First-principles data

1. GaAl3O6 (R3), temperature: 300: PET-MAD, anharmonic (SCPH), at 300 K, on a structure that the potential relaxed and DFT didn't volume at room temperature from SCPH with a machine-learned potential 8.90 Å³/atom, MLP-based SCPH phonon entropy S$_{ph}$ at room temperature 120 J/(mol K)
2. ilmenite-type zinc metatitanate (ZnTiO3): PET-OMAD-S (machine-learned potential) lowest optical phonon frequency at Γ (imaginary shown as negative) 131.8 cm^-1, α$_{V}$/3 (300 K) 9.912 ×10⁻⁶ K⁻¹, thermodynamic Grüneisen parameter γ$_{th}$ at room temperature 1.690, heat capacity at constant pressure (300 K) 98.75 J/(mol K), entropy S at T = 298.15 K 95.40 J/(mol K); vs measured: standard entropy = 95 J/(mol K) (298 K)
3. pyrite-type PtP2 (Pa-3): PET-OMAD-S (machine-learned potential) lowest optical phonon frequency at Γ (imaginary shown as negative) 115.0 cm^-1, α$_{V}$/3 (300 K) 5.433 ×10⁻⁶ K⁻¹, thermodynamic Grüneisen parameter γ$_{th}$ at room temperature 1.246, heat capacity at constant pressure (300 K) 63.27 J/(mol K), entropy S at T = 298.15 K 66.93 J/(mol K)
4. 4H-silver (Ag) (P6$_{3}$/mmc, #194): PBEsol entropy S at T = 298.15 K 41.37 J/(mol K); vs measured: Ag (Fm-3m): standard entropy = 42.6 J/(mol K) (298.15 K, evaluated compilation)
5. strontium sulfide (SrS) (Pm-3m, #221): r²SCAN, harmonic ω$_{upper}$/ω$_{lower}$ of the lowest phonon gap (r2SCAN, 1 if none) 1, highest lattice vibrational frequency from the r2SCAN meta-GGA 272 cm^-1, lowest zone-center optical phonon frequency (r2SCAN, negative if imaginary) 125 cm^-1, r2SCAN harmonic phonon heat capacity at 298 K 47.8 J/(mol K), Sr phonon band center from r2SCAN 100 cm^-1, RMS displacement of Sr along one axis at 298 K (r2SCAN) 0.140 Å; vs measured: SrS (Fm-3m): heat capacity = 48.7 J/(mol K) (298 K)
6. AcRuO3 (Pm-3m), double counting: following, kelvin: 600: PBEsol+DMFT at 600 K magnetic-ion contribution to the states at the poorer edge of the DMFT gap (0 if there is no gap or a wide band sets it) 0.0 %, electronic heat capacity coefficient by DMFT 13.0 mJ/(mol K²)
7. body-centered cubic tantalum (Ta): PBEsol α$_{V}$/3 (300 K) 6.621 ×10⁻⁶ K⁻¹, thermodynamic Grüneisen parameter γ$_{th}$ at room temperature 1.770, heat capacity at constant pressure (300 K) 25.42 J/(mol K), entropy S at T = 298.15 K 41.26 J/(mol K); vs measured: linear thermal expansion coefficient = 6.6 10⁻⁶/K (bcc), Grüneisen parameter = 1.64 (300 K, thermodynamic value), heat capacity = 25.5 J/(mol K) (bcc), standard entropy = 41.51 J/(mol K) (bcc, 298 K)
8. lithium tetrafluoroborate (LiBF4) (Imma, #74): a learned potential, harmonic, on a structure that the potential relaxed and DFT didn't MLIP ratio of the top to the bottom of the first phonon gap (1 if gapless) 1.19, zero-point energy from a machine-learned potential 85.0 meV/atom, harmonic lattice entropy at 298 K from ML force field phonons 111.6 J/(mol K)
9. Yb-Pb compound Yb$_{2}$Pb (P6$_{3}$/mmc, #194): PBEsol, quasi-harmonic to first order, at constant pressure, with the electrons' part, if any isobaric heat capacity C$_{p}$ at room temperature (PBEsol) 78.6 J/(mol K)
10. LiMg4In (Amm2), temperature: 300: self-consistent phonons (a learned potential corrected by PBEsol, on DFT's structure as the potential relaxed it when warm) vibrational entropy at room temperature (SCPH, PBEsol-corrected ML potential) 199.2 J/(mol K), temperature above which SCPH gives no imaginary phonon modes (PBEsol-corrected potential) 0.0 K
11. barium magnesium antimonide BaMg$_{2}$Sb$_{2}$ (C2/m, #12): PET-OMAD-S (machine-learned potential) α$_{V}$/3 (300 K) 13.72 ×10⁻⁶ K⁻¹, thermodynamic Grüneisen parameter γ$_{th}$ at room temperature 1.218, heat capacity at constant pressure (300 K) 121.30 J/(mol K), entropy S at T = 298.15 K 198.60 J/(mol K)
12. AgCa$_{3}$SbO$_{6}$ (R-3c, #167), element: Sb: a learned potential, harmonic, on a structure that the potential relaxed and DFT didn't MLIP ratio of the top to the bottom of the first phonon gap (1 if gapless) 1.01, zero-point energy from a machine-learned potential 57.4 meV/atom, harmonic lattice entropy at 298 K from ML force field phonons 249 J/(mol K), average vibrational frequency of Sb from a machine-learning potential 245 cm^-1, √⟨u²⟩ per Cartesian direction for Sb at T = 298 K (machine-learned force field) 0.059 Å
13. AuCu3-type MgPd$_{3}$: PBEsol lowest optical phonon frequency at Γ (imaginary shown as negative) 140.1 cm^-1, α$_{V}$/3 (300 K) 11.94 ×10⁻⁶ K⁻¹, thermodynamic Grüneisen parameter γ$_{th}$ at room temperature 2.023, heat capacity at constant pressure (300 K) 98.64 J/(mol K), entropy S at T = 298.15 K 136.92 J/(mol K)
14. fluorite-type AuGa$_{2}$: PBEsol lowest optical phonon frequency at Γ (imaginary shown as negative) 142.7 cm^-1, α$_{V}$/3 (300 K) 15.51 ×10⁻⁶ K⁻¹, thermodynamic Grüneisen parameter γ$_{th}$ at room temperature 1.876, heat capacity at constant pressure (300 K) 75.09 J/(mol K), entropy S at T = 298.15 K 125.82 J/(mol K)
15. KRh2P2 (I4/mmm): r²SCAN, harmonic, at constant volume r2SCAN harmonic phonon heat capacity at 298 K 112.5 J/(mol K)
16. cubic BAs (F-43m): PBEsol α$_{V}$/3 (300 K) 3.927 ×10⁻⁶ K⁻¹, thermodynamic Grüneisen parameter γ$_{th}$ at room temperature 0.796, heat capacity at constant pressure (300 K) 34.38 J/(mol K), entropy S at T = 298.15 K 31.68 J/(mol K); vs measured: linear thermal expansion coefficient = 3.85 10⁻⁶/K (zinc blende, 298 K, temperature-dependent X-ray diffraction), Grüneisen parameter = 0.82 (295 K, from measured expansion), heat capacity = 34.99 J/(mol K) (298 K), standard entropy = 31.5 J/(mol K) (298 K)